{"compound": "Sc14HfNb", "space_group": "Amm2", "method": "r²SCAN", "mean atomic volume [Å³/atom]": 24.1}
{"compound": "iridium rhodium silicide IrRh2Si2", "space_group": "#12", "method": "rev-vdW-DF2", "mean atomic volume [Å³/atom]": 14.2}
{"compound": "PdCu6Zn", "space_group": "P-6m2", "method": "r²SCAN", "mean atomic volume [Å³/atom]": 12.2}
{"compound": "intermetallic InPdAu6", "space_group": "#139", "method": "PET-OMat-S (machine-learned potential)", "mean atomic volume [Å³/atom]": 18.0}
{"compound": "Ru8Al3Ge4Si3", "space_group": "#99", "method": "r²SCAN", "mean atomic volume [Å³/atom]": 13.8}
{"compound": "ZrSeS", "space_group": "#186", "method": "r2SCAN+rVV10", "mean atomic volume [Å³/atom]": 24.5}
{"compound": "Sr2SiGeH12", "space_group": "#166", "system": "under biaxial strain of +1.2% in the (0001) plane", "method": "r²SCAN", "mean atomic volume [Å³/atom]": 10.2}
{"compound": "intermetallic RuAl2", "space_group": "#70", "system": "under biaxial strain of +1% in the (001) plane", "method": "optB86b-vdW", "mean atomic volume [Å³/atom]": 14.1}
{"compound": "alpha-dimagnesium tricarbide", "system": "under biaxial strain of +2% in the (001) plane", "method": "HSE06", "mean atomic volume [Å³/atom]": 12.8}
{"compound": "intermetallic TiNi2Ga", "space_group": "#123", "method": "MS1", "mean atomic volume [Å³/atom]": 12.6, "observed": "TiNi2Ga (Fm-3m): volume 12.71 Å³/atom (diffraction)"}
{"compound": "Sr2GaPO6", "space_group": "#225", "method": "PBEsol", "mean atomic volume [Å³/atom]": 10.3}
{"compound": "intermetallic CaAuZn", "space_group": "#62", "method": "PBEsol", "mean atomic volume [Å³/atom]": 20.6}
{"compound": "intermetallic Co3CuInSn", "space_group": "#156", "method": "r2SCAN-L", "mean atomic volume [Å³/atom]": 13.6}
{"compound": "Ag2MgSiTe4", "space_group": "#82", "method": "r2SCAN+rVV10", "mean atomic volume [Å³/atom]": 30.7}
{"compound": "LuPaO4", "space_group": "P4/mmm", "method": "r²SCAN", "mean atomic volume [Å³/atom]": 12.5}
{"compound": "BaCa2CuFe2O7", "space_group": "P4/mmm", "method": "r2SCAN+U", "mean atomic volume [Å³/atom]": 12.4}
{"compound": "Ca4AsTe2Cl", "space_group": "#139", "method": "r²SCAN", "mean atomic volume [Å³/atom]": 30.0}
{"compound": "Hg3TeI4", "space_group": "#9", "method": "r2SCAN+rVV10", "mean atomic volume [Å³/atom]": 38.0}
{"compound": "intermetallic Ca3Ag3Zn8", "space_group": "#71", "method": "r²SCAN", "mean atomic volume [Å³/atom]": 18.9}
{"compound": "calcium yttrium platinum phosphide Ca2YPt7P3", "space_group": "#119", "method": "r²SCAN", "mean atomic volume [Å³/atom]": 17.5}
{"compound": "Zr2TiS3H3Br3", "space_group": "#8", "method": "rVV10", "mean atomic volume [Å³/atom]": 17.7}
{"compound": "SrCu7Mn4Ge4PSe15", "space_group": "#1", "method": "r²SCAN", "mean atomic volume [Å³/atom]": 23.1}
{"compound": "tantalum nickel phosphide TaNiP8", "space_group": "#163", "method": "r²SCAN", "mean atomic volume [Å³/atom]": 15.2}
{"compound": "Sc6IrCo5", "space_group": "Cmmm", "system": "+1.5% uniaxial strain along [001]", "method": "SevenNet-0 (machine-learned potential)", "mean atomic volume [Å³/atom]": 15.6}